First-principles data

tetragonal KLiNiSe2 (space group I-4m2) | r2SCAN+rVV10 | cell volume per atom 22 Å³/atom
rhombohedral LiYTe2 (space group R-3m) | r2SCAN+rVV10 | cell volume per atom 29 Å³/atom
cubic lithium iodide | GGA-PBE | cell volume per atom 27 Å³/atom; vs observed: volume 27.00 Å³/atom (diffraction)
orthorhombic Li2MnS2 (space group Fdd2) | r²SCAN | cell volume per atom 18 Å³/atom
monoclinic bismuth diselenide (space group C2/m) | r2SCAN+rVV10 | cell volume per atom 28 Å³/atom
hexagonal Sr3BP3 (space group P6_3/m) | r²SCAN | cell volume per atom 27 Å³/atom
rutile MgF2 (space group P42/mnm), at 6 GPa | GGA-PBEsol | cell volume per atom 10 Å³/atom; vs observed: MgF2 (P42/mnm) at ambient pressure: volume 10.87 Å³/atom (diffraction)
tetragonal BiNi3S2 (space group I4/mmm) | r²SCAN | cell volume per atom 16 Å³/atom
Ca2MnOsO6 (space group P21/c) | r²SCAN | cell volume per atom 11 Å³/atom
B2 CoAl (space group Pm-3m), at 15 GPa | vdW-DF-cx | cell volume per atom 11 Å³/atom
tetragonal SrSbSe2F (space group P4/nmm), biaxially strained by +1.2% in the (001) plane | r2SCAN+D3(BJ) | cell volume per atom 24 Å³/atom
tetragonal MgZnO2 (space group P-4m2), biaxially strained by +1.6% in the (100) plane | PET-OMat-S+D3(BJ) (machine-learned potential) | cell volume per atom 12 Å³/atom
K2LaNbO5 (space group P4/nmm) | r²SCAN | cell volume per atom 17 Å³/atom
2H-tungsten diselenide (space group P6_3/mmc) | r2SCAN+rVV10 | cell volume per atom 21 Å³/atom; vs observed: volume 20.15 Å³/atom (diffraction)
MoP (space group P-6m2), at 4 GPa | GGA-PBEsol | cell volume per atom 14 Å³/atom; vs observed: MoP (P-6m2) at ambient pressure: volume 14.35 Å³/atom (diffraction)
tetragonal CdZnS2 (space group P-4m2) | PET-OMAD-S+D3(BJ) (machine-learned potential) | cell volume per atom 21 Å³/atom
orthorhombic AcAu (space group Cmcm) | r²SCAN | cell volume per atom 31 Å³/atom
AgCuHgI4 (space group P222), +2.4% biaxial strain in the (100) plane | PBE+D3 | cell volume per atom 36 Å³/atom
orthorhombic sodium hydroxide | r2SCAN+rVV10 | cell volume per atom 10 Å³/atom; vs observed: NaOH (P21/m): volume 10.98 Å³/atom (diffraction)
B3 aluminum arsenide | SCAN | cell volume per atom 23 Å³/atom; vs observed: volume 22.67 Å³/atom (diffraction)
tetragonal AcCo2P2 (space group I4/mmm) | r²SCAN | cell volume per atom 17 Å³/atom
monoclinic bismuth oxyfluoride (space group C2/m) | HSE | cell volume per atom 17 Å³/atom; vs observed: BiOF (P4/nmm): volume 14.57 Å³/atom (diffraction)
trigonal PrAgBr4 (space group P3) | r2SCAN+rVV10 | cell volume per atom 27 Å³/atom
cubic Bi12ThO20 (space group I23) | r²SCAN | cell volume per atom 17 Å³/atom
LiBeB3N4 (space group Pm) | r2SCANh | cell volume per atom 10 Å³/atom
rhombohedral VNbCN (space group R3m) | GGA-PBE | cell volume per atom 10 Å³/atom
orthorhombic BaSrTa2O6 (space group Amm2) | GGA-PBEsol | cell volume per atom 13 Å³/atom
B2 MgPd, biaxially strained by -1% in the (001) plane | r²SCAN | cell volume per atom 16 Å³/atom; vs observed: unstrained MgPd (Pm-3m): volume 15.78 Å³/atom (diffraction)
Na3LuI6 (space group C2) | r2SCAN+rVV10 | cell volume per atom 37 Å³/atom
tetragonal RaCuSeF (space group P4/nmm) | r2SCAN+rVV10 | cell volume per atom 21 Å³/atom
orthorhombic BiZn2O2(PO4) (space group Pnma) | r²SCAN | cell volume per atom 12 Å³/atom
tetragonal Zr2Re (space group I4/mmm) | r²SCAN | cell volume per atom 20 Å³/atom